phonons at Γ and the response to a field (r2SCAN) run on SnBeAg2S4 [I-42m] finished: static dielectric constant used in AMSET = 9.5, effective polar phonon energy = 35 meV
DFT-r2SCAN run on YIrSi3 [I4mm] finished: DOS within ~0.2 eV of E_F = 0.253 states/eV per atom
r2SCAN+rVV10 run on Ba3AsN [C2/m] (remark: has imaginary modes) finished: most negative vibrational frequency of the lattice = -11 cm⁻¹, upper limit of the phonon spectrum = 466 cm⁻¹, zone-center wavenumber ν_LO of the highest longitudinal mode = 466 cm⁻¹
DFT-HSE06 run on MnBe2P2 [Pnnm] finished: computed minimum direct band gap = 0.84 eV
DFT-r2SCAN run on columbite Nb2NiO6 (remark: the magnetic order is undecided) finished: magnetic moment = 0.22 μ_B/atom
r2SCAN+U run on Ni3Mo2O11Se [P-1] finished: atomic volume = 11.8 A^3/atom; vs lab value: volume = 11.78 Å³/atom (293 K, diffraction)
r2SCAN+rVV10 run on C10H12ClNO3S [P-1] finished: electric field gradient V_zz at N = -8.46 ×10²¹ V/m², electric field gradient asymmetry η at the nitrogen nucleus = 0.43, magnitude of e²qQ/h at the N site = 4.18 MHz, highest nuclear quadrupole resonance frequency of nitrogen = 3.59 MHz, electric field gradient V_zz at S = 5.52 ×10²¹ V/m², electric field gradient asymmetry η at the sulfur nucleus = 0.08
rev-vdW-DF2 run on Zn3As2 [P42/nmc] finished: atomic volume = 20.7 A^3/atom; vs lab value: volume = 20.33 Å³/atom (diffraction)
DFT-r2SCAN run on CoWTi2 [P4/mmm] finished: electric field gradient V_zz at Co = -3.94 ×10²¹ V/m², electric field gradient asymmetry η at the cobalt nucleus = 0.00, magnitude of e²qQ/h at the Co site = 40.1 MHz, highest nuclear quadrupole resonance frequency of cobalt = 8.58 MHz
DFT-r2SCAN run on Sr2Sc2O5 [P21/c] finished: magnetic moment = 0.00 μ_B/atom
r2SCAN+rVV10 with HSE06 band edges run on Cd5Se4S [P3m1], sulfur vacancy (V(S)), 1b position, (x, y, z) = (1/3, 2/3, 0.02), growth chemical potentials giving the defect its lowest E_form (remark: further charges may be stable) finished: defect formation energy at the valence band maximum (q = +2) = -0.30 eV, defect formation energy at the valence band maximum (q = +1) = 0.89 eV, defect formation energy at the valence band maximum (q = 0) = 1.06 eV
DFT-r2SCAN run on defect stannite Ga2ZnSe4 [I-42m] finished: electric field gradient V_zz at Zn = -0.92 ×10²¹ V/m², electric field gradient asymmetry η at the zinc nucleus = 0.00, magnitude of e²qQ/h at the Zn site = 2.73 MHz, highest nuclear quadrupole resonance frequency of zinc = 0.818 MHz, electric field gradient V_zz at Ga = 0.147 ×10²¹ V/m², electric field gradient asymmetry η at the gallium nucleus = 0.00
DFT-r2SCAN run on Au8Ag4Sb [Pmm2] finished: mean net atomic charge of Ag from Bader analysis = 0.25 e, mean net atomic charge of Au from Bader analysis = -0.15 e, mean net atomic charge of Sb from Bader analysis = 0.21 e
DFT-r2SCAN run on Hf2Pt4Zn3 [C2/m] finished: mean imaginary part of the interband dielectric function from 800 to 2500 nm = 31
vdW-DF-cx run on Al4Fe3Mn2 [P-3m1], at 12 gigapascals finished: magnetic moment = 1.01 μ_B/atom
DFT-r2SCAN run on diamond (C), silicon on a lattice site next to germanium on a lattice site (Si(C)–Ge(C)) finished: (+/0) defect level above the top of the valence band = 0.07 eV